{"compound": "amorphous Ge0.29Se0.27As0.22S0.22", "method": "r2SCAN+rVV10", "remark": "a learned potential made the glass; this method failed its lab check; its conductivities tend to be low", "thermal conductivity at 600 K from Allen-Feldman theory [W/mK]": 0.174}
{"compound": "LaNiSb", "space_group": "I41md, #109", "method": "r²SCAN", "volume-specific absorption cross-section σ_abs/V of a small sphere in H₂O (400–700 nm) [μm²/μm³]": 17, "volume-specific absorption cross-section σ_abs/V of a small sphere in H₂O (700–1350 nm) [μm²/μm³]": 6.0}
{"compound": "Hf2FeCoSb2", "space_group": "P-4m2, #115", "method": "r²SCAN", "largest atomic magnetic moment [μ_B]": 1.61, "saturation magnetisation μ_0M_s [T]": 0.00, "Fermi-level spin polarization magnitude [%]": 0.00, "ferromagnetic stabilization energy relative to the lowest competing magnetic order [meV per magnetic atom]": -15}
{"compound": "CH4N2S (thiocarbamide)", "space_group": "Pmc21, #26", "method": "r2SCAN+rVV10", "splitting of the top two valence bands [eV]": 0.20}
{"compound": "KSrSbS4", "space_group": "P21/m, #11", "method": "r2SCAN+rVV10", "formation energy from the elements [eV per atom]": -1.20}
{"compound": "crystalline Cu3Ni–amorphous ZrO2 interface", "method": "r2SCAN with HSE06 band edges", "remark": "a learned potential made the glass; doubtful", "Schottky barrier height for holes [eV]": 3.309}
{"compound": "C6H10Cl4CuN8", "space_group": "P21/c, #14", "method": "r2SCAN+rVV10", "fully spin-polarised energy range at the top of the valence band [eV]": 0.38, "energy of the other spin channel's band edge above the conduction band minimum [eV]": 2.15}
{"compound": "La2Mg4RhAg", "space_group": "Amm2, #38", "method": "r²SCAN", "g(EF) [per eV per atom]": 0.52}
{"compound": "hexagonal NiAs(10-10)/orthorhombic CaMnO3(100) stack", "method": "r2SCAN+rVV10 with HSE06 band edges", "remark": "this method failed a lab check: a barrier's change between two metals on one substrate", "Schottky barrier height for electrons [eV]": -0.28, "Schottky barrier height for holes [eV]": 2.19}
{"compound": "Li2HPO3·H2O", "space_group": "P21/c", "system": "H vacancy, site 4e at 0.08 0.74 0.25", "method": "r2SCAN+rVV10 with HSE06 band edges", "no-phonon line energy for electron trapping by the defect in charge state 0 [eV]": 5.67, "relaxation energy for electron capture in charge state 0 [eV]": 2.16, "luminescence band maximum for radiative capture of an electron by the defect with charge 0 [eV]": 3.50, "emission bandwidth at room temperature for electron capture by a center of charge 0 [eV]": 1.02}
{"compound": "Mg2Al2S5", "space_group": "P-3m1, #164", "system": "antisite Mg on the Al sublattice", "method": "r2SCAN+rVV10 with HSE06 band edges", "remark": "further charges may be stable", "no-phonon line energy for electron trapping by the defect in charge state 0 [eV]": 2.19, "relaxation energy for electron capture in charge state 0 [eV]": 0.61, "average phonon energy for electron capture in charge state 0 [meV]": 40, "lower bound on the Huang–Rhys factor S for electron capture in charge state 0": 15.3, "classical NMP barrier (e⁻ capture, initial charge state 0) [eV]": 1.03, "luminescence band maximum for radiative capture of an electron by the defect with charge 0 [eV]": 1.58}
{"compound": "CuMnO2", "space_group": "P-1, #2", "system": "+2% uniaxial strain along [100], other dimensions held", "method": "HSE", "max. atomic spin moment ms [μ_B]": 3.786, "uniaxial normal stress (compression negative) [GPa]": 5.597, "lab value": "unstrained CuMnO2 (triclinic low-temperature crednerite (C-1 setting), P-1): ordered moment 3.03 μB (for Mn, 4 K, neutron powder diffraction)"}
{"compound": "V4CrCo", "space_group": "P4/mmm, #123", "method": "r²SCAN", "average atomic basin volume of vanadium from Bader analysis [Å3]": 11.8, "average atomic basin volume of chromium from Bader analysis [Å3]": 13.5, "average atomic basin volume of cobalt from Bader analysis [Å3]": 14.8}
{"compound": "Sr2Ni2As2N", "space_group": "C2/m", "method": "r²SCAN", "formation energy from the elements [eV per atom]": -0.77}
{"compound": "Pt2NiAl", "space_group": "Fm-3m, #225", "method": "r²SCAN", "bare Drude plasma energy [eV]": 4.65, "lowest plasmon frequency [eV]": 18.04, "αs (opaque sample) [%]": 43, "luminous transmittance of a 10 nm thick film [%]": 32, "mean imaginary part of the interband dielectric function from 800 to 2500 nm": 35}
{"compound": "CaLaPTe", "space_group": "R3m, #160", "method": "LDA", "lowest zone-center optical phonon frequency (negative if imaginary) [cm-1]": 98.83}
{"compound": "Mo0.65Zr0.35Se2", "space_group": "R3m", "system": "random alloy", "method": "r2SCAN+rVV10", "average sphere-integrated spin moment magnitude per Mo atom [μ_B]": 0.19}
{"compound": "amorphous Te0.35As0.33Sb0.32", "method": "r2SCAN+rVV10", "remark": "a learned potential made the glass; this method failed its lab check; its conductivities tend to be low", "thermal conductivity at 100 K from Allen-Feldman theory [W/mK]": 0.139, "thermal conductivity at 150 K from Allen-Feldman theory [W/mK]": 0.145, "thermal conductivity at 200 K from Allen-Feldman theory [W/mK]": 0.147, "thermal conductivity at 250 K from Allen-Feldman theory [W/mK]": 0.148, "thermal conductivity at 400 K from Allen-Feldman theory [W/mK]": 0.149, "thermal conductivity at 500 K from Allen-Feldman theory [W/mK]": 0.149}
{"compound": "hexagonal MoSe2(0001)/cubic CsCl(110) heterointerface", "method": "r2SCAN+rVV10 with HSE06 band edges", "VBO (MoSe2 relative to CsCl) [eV]": 1.57, "CBO (MoSe2 relative to CsCl) [eV]": -3.61}
{"compound": "GeTe (germanium(II) telluride)", "space_group": "P212121, #19", "system": "isolated sheet, 1 layer", "method": "rev-vdW-DF2", "cleavage energy Ecl [J m-2]": 0.34}
{"compound": "Pb2B2O5", "space_group": "P1, #1", "system": "hole carriers", "method": "HSE06 + spin-orbit coupling", "(S²σ/τ)_max at room temperature [×10¹⁰ W/(m K² s)]": 5.6, "(S²σ/τ)_max at T = 600 K [×10¹⁰ W/(m K² s)]": 5.1, "(S²σ/τ)_max at T = 900 K [×10¹⁰ W/(m K² s)]": 4.8}
{"compound": "BiRhTeO6", "space_group": "P-31c, #163", "method": "r²SCAN", "distance to the convex hull [meV/atom]": 0.0, "energy of cohesion [eV per atom]": 4.16, "volumetric mass density [g/cm3]": 7.52, "ΔEf with SOC [eV per atom]": -1.092}
{"compound": "Ir5Au", "space_group": "P4/mmm, #123", "method": "r²SCAN", "lowest zone-center optical phonon frequency (negative if imaginary) [cm-1]": 65.38}
{"compound": "ZrS3 (zirconium trisulphide)", "space_group": "P21/m, #11", "system": "Cl replacing S, site 2e at 0.74 0.25 0.45, in the growth that favours it most", "method": "r2SCAN+rVV10 with HSE06 band edges", "remark": "further charges may be stable", "defect formation energy E^f for a mid-gap Fermi level [eV]": 0.46}
{"compound": "MgTiO3 (magnesium titanium trioxide)", "space_group": "R-3c, #167", "method": "HSE", "median photon energy of the optical transitions [eV]": 8.157}
{"compound": "AcMg2Au", "space_group": "Cmcm, #63", "method": "r²SCAN", "mean atomic volume [Å3/atom]": 26.3}
{"compound": "Sc3ZrCu4", "space_group": "P4/mmm", "method": "r²SCAN", "Sc 3d partial density of states at the Fermi level per eV per Sc atom": 0.74, "Zr 4d partial density of states at the Fermi level per eV per Zr atom": 1.04, "Cu 3d partial density of states at the Fermi level per eV per Cu atom": 0.10}
{"compound": "Ag2ZnF4", "space_group": "Pbam, #55", "method": "r²SCAN", "Frohlich constant for electrons": 2.93, "electron-polaron binding energy Eb [meV]": 106, "polaronic electron mass [mₑ]": 0.87, "average LO phonon energy [meV]": 35}
{"compound": "high-temperature barium metagermanate", "system": "(100) face, 6.8 Å film", "method": "GGA-PBEsol", "conduction band minimum below the vacuum level [eV]": 1.90}
{"compound": "ZnMnF4", "space_group": "P21/c", "system": "ion: F, by: vacancy, directions: 1", "method": "r2SCAN+U (on a learned potential's structures, which DFT didn't relax again where its forces were small, with any size correction from that potential's own relaxations)", "remark": "here with no correction for the supercell's size", "F vacancy migration barrier along the lowest-energy path [eV]": 0.20}
{"compound": "FeNiSe2", "space_group": "Pnnm", "method": "vdW-DF2", "remark": "doubtful: it includes the strain energy of another functional's geometry", "formation energy from the elements [eV per atom]": 0.19}
{"compound": "Ni2PtSe4", "space_group": "Fd-3m, #227", "method": "r²SCAN", "DOS(EF) (with SOC) [per eV per atom]": 0.49}